Simulation summary

- Rb2AuRhBr6 (space group Fm-3m): r2SCAN+rVV10 density 5.47 g/cm³, energy above competing phases 90 meV/atom, cohesive energy 3.01 eV/atom
- Sc3NiC4 (space group Immm): DFT-r2SCAN bulk modulus 186 GPa
- WSeS (space group P-3m1), sheet, 1 layer: PBE+D3(BJ) cleavage energy 0.57 J/m2
- rock-salt scandium nitride (space group Fm-3m): DFT (LDA) volume 10.9 Å³/atom [experimental value: volume 11.39 Å³/atom (diffraction)]
- AuP (space group I4/mmm): DFT-HSE06 calculated least direct gap 0.97 eV
- polycrystalline Cu containing 0.23% Zr (grain size 30 nm, Σ5(100) twist boundaries): PBE activation and segregation energies in a Korhonen-type stress, solute and void model log10 of the lifetime in hours 2.93
- TaP (space group I41md), at 4 GPa: PET-OMAD-S (machine-learned potential) (remark: without LO-TO splitting) highest zone-center phonon 404 cm-1 [experimental value: TaP (I41md) at ambient pressure: highest zone-centre phonon 411 cm⁻¹ (single crystal, Raman at room temperature)]
- NbSSe (space group P63mc), two-dimensional crystal, 1-layer: PBE+D3(BJ) cleavage energy 0.54 J/m2
- Na2LiCu3N2 (space group C2/m), temperature: 300: Boltzmann equation in PET-MAD, on a structure that the potential relaxed and DFT didn't share of the lattice thermal conductivity that is tunnelling between modes at 300 K by the Boltzmann equation in a learned potential 11 %, share of the heat-carrying phonons' scattering that is by four-phonon collisions at 300 K by the Boltzmann equation in a learned potential 17 %, free path beyond which half of the heat is carried at 300 K by the Boltzmann equation in a learned potential 7.7 nm
- NaCl-type hafnium carbide, [001] axis strained uniaxially by +1.5%: DFT-PBEsol resistivity times mean free path, ρλ (along c) 25.96 10⁻¹⁶ Ω m², energy relative to the unstrained cell 4.060 meV/atom, uniaxial stress, positive in tension 6.949 GPa
- Ag6Al2Ge2O9 (space group P1): DFT-r2SCAN calculated least direct gap 1.27 eV
- LaFe4As2 (space group P42/mnm): DFT-r2SCAN density 7.46 g/cm³, energy above competing phases 138 meV/atom, cohesive energy 4.47 eV/atom, states at Fermi level 0.41 per eV per atom
- α-lanthanum disulfide (space group P21/c): DFT-r2SCAN formation energy -2.15 eV/atom [experimental value: LaS2 (phase not stated): formation enthalpy -148.3 kcal/mol, or -2.144 eV/atom (298 K)]
- ScNiGa (space group Pnma): DFT-PBE bulk modulus 109 GPa
- (010) ordered Ga0.5Al0.5As surface (space group Cm), thickness t = 8.0 Å: HSE06@PBE calculated smallest direct gap 2.327 eV
- CuPaCl6 (space group P-31m), non-spin-polarized: DFT-r2SCAN volume 28.9 Å³/atom
- indium monosulfide (InS) (space group R3m), two-dimensional crystal, 1-layer: PBE+D3(BJ) surface ionization energy 6.41 eV
- CsAgCdSe2 (space group Cmme): DD-RSH-CAM with spin-orbit coupling calculated band gap 3.20 eV
- CdThBr6 (space group P-31c): r2SCAN+D4 formation energy -1.60 eV/atom
- Be2PI (space group Pna21): DFT-r2SCAN formation energy -0.34 eV/atom
- Li5Mn2P4 (space group I-4): DFT-r2SCAN largest atomic moment 3.55 μB, magnetisation 0.42 T, size of the spin polarisation at Fermi level 100 %, lead of parallel spins over the best other order 48.2 meV per magnetic atom
- Cs3NiO3 (space group Cmcm): DFT-r2SCAN magnetic moment 0.00 μB/atom
- BiThO3(IO3) (space group Pca21): r2SCAN+D4 lowest optical vibration at Γ 40 cm⁻¹, highest vibration at Γ, with the longitudinal shift 782 cm⁻¹, least principal static permittivity 18.45
- ordered Hg0.5Zn0.5Se (space group P3m1): Stillinger-Weber (force field) volume 25.3 Å³/atom
- Hg4Se3S (space group P-43m): PET-OMAD-S (machine-learned potential) volume 27.9 Å³/atom
- In3Ga3Se5Te (space group Cm), two-dimensional crystal, layer count 2: PBE+D3(BJ) (remark: doubtful) surface electron affinity 4.12 eV
- KMnSb2 (space group I4/mmm): r2SCAN+rVV10 largest atomic moment 4.04 μB, magnetisation 0.00 T, size of the spin polarisation at Fermi level 0.0 %, lead of parallel spins over the best other order -164 meV per magnetic atom
- shandite-type Pd3Pb2S2: DFT-PBEsol resistivity at 300 K 88.1 μΩ cm
- Ag2ZrTeO6 (space group R-3): DFT-r2SCAN hole mass in the heaviest direction 6.02 mₑ, holes' distance to the next band at their edge 0.22 eV, electrons' least distance to the next band, among the states near their edge 1.96 eV, holes' least distance to the next band, among the states near their edge 0.06 eV, distance from the electrons' edge to the other spin's 0.00 eV, distance from the holes' edge to the other spin's 0.00 eV
- SrPd2Tl2 (space group I4/mmm): DFT-r2SCAN density 9.34 g/cm³, cohesive energy 3.24 eV/atom, states at Fermi level 0.38 per eV per atom
- AgGe2SbTe4 (space group Cmmm): r2SCAN+rVV10 magnetic moment 0.00 μB/atom
- 3C-silicon carbide, [110] axis strained uniaxially by -1%: DFT-PBEsol calculated band gap 1.14 eV [experimental value: unstrained SiC (3C, F-43m): band gap 2.2 eV (298 K)]